Calculated properties

Task: estimate the r2SCAN+D3(BJ) result for Pt2SnHfSe8 (space group No. 10) (uniaxially strained by -2.4% along [100]).
Answer: energy relative to the unstrained structure 4.356 meV per atom and uniaxial tensile stress (negative in compression) -2.414 GPa

Q: What does PBEsol give for AlCo2Fe (space group No. 123)?
A: The N(E) within ~0.2 eV of EF is 0.417 states/eV per atom, the ⟨vF⟩ is 3.868 10⁵ m/s, the degree of spin polarisation around EF is 13.73 %, the largest local magnetic moment (spin contribution) is 2.679 μB, the magnetocrystalline anisotropy per atom (positive favours an easy axis over an easy plane) is -0.050 meV per atom and the magnetocrystalline anisotropy energy per unit volume (positive values favor an easy axis) is -0.719 MJ/m³.
In experiments on CoFe0.5Al0.5 (Pm-3m), the ordered moment is 2.68 μB (film, 10 nm, for Fe, 300 K, XMCD sum rules).

Task: estimate the r2SCAN result for GaCu (space group No. 12).
Answer: real part of the relative permittivity at 633 nm -9.8 and imaginary relative permittivity (2nk) at 633 nm 29

Task: estimate the r2SCAN+rVV10 result for C6H5N2NaO6 (space group C2).
Answer: energy above the convex hull 485 meV per atom, cohesive energy per atom 4.75 eV/atom and volumetric mass density 1.92 g cm⁻³

Task: estimate the r2SCAN result for LiHP2O6 (space group No. 15).
Answer: average volume per atom 12 Å³/atom

Q: What does r2SCAN+rVV10 shifted to the HSE06 gap give for Sn2GaNaCl6 (space group No. 146)?
A: The long-wavelength refractive index is 2.00, the electronic part of the relative permittivity (εel) is 4.01, the n(589 nm) is 2.08, the optical anisotropy Δn in the long-wavelength limit is 0.027, the Δn(589 nm) is 0.030 and the Abbe value is 17.

Task: estimate the r2SCAN+rVV10 and r2SCAN result for SnBF5 (space group No. 9).
Answer: elastic constant C44 6.7 GPa, elastic constant C55 13.1 GPa, elastic constant C66 15.3 GPa, elastic constant C15 -7.9 GPa, elastic constant C25 1.6 GPa and elastic constant C35 -4.0 GPa

Task: estimate the r2SCAN+rVV10 with HSE06 band edges result for C at the P position (C_P) in CuPt-ordered InAs0.5P0.5.
Answer: (0/1-) CTL above the VBM 0.02 eV and (0/1-) CTL below the CBM 0.81 eV